Simulation summary

tetragonal AgCsBr3 [I4/mmm]
functional: r2SCAN
volumetric mass density: 4.92 g/cm3
E_coh per atom: 2.61 eV atom⁻¹
density of states at the Fermi energy: 0.18 per eV per atom

tetragonal PaErO4 [P4/mmm]
functional: r2SCAN
volumetric mass density: 10.12 g/cm3

wurtzite ZnS, -3% axial strain in the [0001] direction
functional: PBE
conduction-band effective mass: 0.18 m0
lab value: unstrained ZnS (P63mc): electron mass = 0.28 m_e (experimental value quoted from Madelung's 1992 compilation)

orthorhombic PdBa3O [Pnma], compare: mixture
functional: PBEsol against the same mixture
PBEsol energy relative to the mixture of competing phases: 34 meV atom⁻¹

tetragonal CuLiF4 [I4/mcm]
functional: r2SCAN
ε∞: 3.01
min. optical phonon freq.: 45 1/cm
maximum phonon frequency ω_max at Γ (with NAC): 691 1/cm
vibrational frequency of lithium moving in phase with its own copies: 206 1/cm

hexagonal Nb2Zr3Si3C [P63/mcm]
functional: PBE
volumetric mass density: 6.36 g/cm3
E_hull (compound itself excluded from the hull): -52 meV atom⁻¹
E_coh per atom: 6.89 eV atom⁻¹
density of states at the Fermi energy: 0.22 per eV per atom

monoclinic PtSSe [Cm]
functional: r2SCAN
mean density of states in a window of roughly ±0.4 eV centred on EF: 0.118 states/eV per atom

orthorhombic Rb2IO6N [Pmn21]
functional: r2SCAN+rVV10
volumetric mass density: 3.99 g/cm3
E_coh per atom: 3.57 eV atom⁻¹

cubic Al3Sc [Pm-3m], constrained to the LiAl3 lattice
functional: PBEsol
electrical resistivity at 300 K: 5.2 micro-ohm cm

rock-salt HfN [Fm-3m], under uniaxial strain of +1.6% in the [110] direction, other dimensions fixed
functional: PBE
mean density of states in a window of roughly ±0.2 eV centred on EF: 0.315 states/eV per atom
mean magnitude of the group velocity on the Fermi surface: 10.49 10⁵ m/s
free-carrier plasma energy averaged over all directions: 9.017 eV
orientation-averaged ρλ product: 6.649 10⁻¹⁶ Ω m²
strain energy per atom: 4.141 meV atom⁻¹
uniaxial normal stress (compression negative): 7.075 GPa
lab value: HfN (Fm-3m): plasma energy = 8.09 eV (film, 295 K, Drude-Lorentz fit to published optical spectra)

tetragonal Na3BN2 [P42/mnm]
functional: an independent-particle absorption spectrum (r2SCAN+rVV10, shifted to HSE06's gap)
remark: by direct transitions alone, 0.68 eV above the indirect gap
threshold energy hν for an absorption coefficient of 1 per micron: 3.36 eV

CdI2-type HfSe2, ultrathin sheet, 2 layers thick
functional: PBE+D3(BJ)
cleaving energy: 0.45 J m⁻²

Ag2SnTeI2 [R3m]
functional: r2SCAN
heat of formation: -0.27 eV atom⁻¹

trigonal Ag3Sb [P-3m1]
functional: LDA
mean density of states in a window of roughly ±0.2 eV centred on EF: 0.306 states/eV per atom

trigonal AlInP2 [P3m1]
functional: PBEsol
min. optical phonon freq. at Γ (imag. as negative): 71.92 1/cm
mean κ_lat (T = 300 K): 36.47 W m-1 K-1
phonon thermal conductivity perpendicular to the c-axis at 300 K: 41.54 W m-1 K-1
c-axis lattice thermal conductivity at 300 K: 26.34 W m-1 K-1
average κL at 300 K (isotopically pure): 36.59 W m-1 K-1

trigonal GaYN2 [P3m1]
functional: PBE
min. optical phonon freq. at Γ (imag. as negative): 138.6 1/cm